crystal & symmetry & system & functional & volume [Å³ per atom] & measured \\
\hline
α-Al2S3 & #169 & - & r²SCAN & 21.4 & - \\
Mg6PdAg5 & P2/m & - & r²SCAN & 17.6 & - \\
Ga31TcSb8As24 & #160 & - & r2SCANh & 24.0 & - \\
IrO2H & #31 & - & r2SCAN+rVV10 & 8.4 & - \\
Ga3ZnSr & #42 & - & r2SCAN+SOC & 20.5 & - \\
Al6GaP7 & #160 & - & GGA-PBEsol & 20.4 & - \\
Ba3As2P4N8O6 & P-1 & -2.4% uniaxial strain along [001] & r2SCAN+SOC & 13.6 & - \\
Nb9Fe2Ru & C2/m & +2% biaxial strain in the (001) plane & HSE & 16.4 & - \\
Al5Au2La & #71 & - & r²SCAN & 19.3 & - \\
zircon-type DyAsO4 & - & - & GGA-PBEsol & 13.1 & volume 13.10 Å³/atom (diffraction) \\
GaIn2GeS3 & #164 & - & HSE06+D3 & 23.6 & - \\
ZrTl2O5 & #62 & - & r²SCAN & 14.0 & - \\
PdCuAl2 & Fm-3m & - & GGA-PBEsol & 13.5 & - \\
Ga3YN4 & #8 & - & r²SCAN & 13.0 & - \\
BaCa2PuCl8 & P2/m & - & r2SCAN+rVV10 & 30.2 & - \\
CsGdHgTe3 & Cmcm & - & r2SCAN+rVV10 & 37.0 & - \\
W4Ta3C2 & #139 & - & r²SCAN & 14.2 & - \\
LiKCsCl3 & #63 & - & r2SCAN+rVV10 & 30.7 & - \\
Ta5Pd2 & I4/mmm & - & EAM (force field) & 17.5 & - \\
SrRb3Cs3I8 & #166 & - & r2SCAN+rVV10 & 54.8 & - \\
AgVS2O8 & #148 & - & r2SCAN+U & 11.8 & - \\
A15 PtMo3 & #223 & ε_biax = -2% in the (001) plane & MEAM (force field) & 14.1 & unstrained PtMo3 (Pm-3n): volume 15.50 Å³/atom (diffraction) \\
Pb4Na3CsCl12 & #204 & - & r2SCAN+rVV10 & 30.3 & - \\
SnCoMn2 & #44 & - & r²SCAN & 15.1 & - \\
PbTe & #194 & - & r2SCAN+rVV10 & 34.4 & PbTe (Fm-3m): volume 33.36 Å³/atom (120 K, diffraction) \\
ZnCoSi & #11 & - & AM05 & 13.3 & - \\
Pd7Te4 & #18 & - & r²SCAN & 19.9 & - \\
Al2In2ScN5 & #160 & R3m chemical order, 40% hetero-pairs & GGA-PBEsol & 13.1 & - \\
Pt4IrV5 & #123 & - & r²SCAN & 14.1 & - \\
SnHg2SiAs4 & #82 & - & PBEsol+D3(BJ) & 25.6 & - \\
ZrAl2S5 & #8 & - & r2SCAN+rVV10 & 21.5 & - \\
PtK2Te2 & #36 & - & r2SCAN+D3(BJ)-ATM & 32.7 & - \\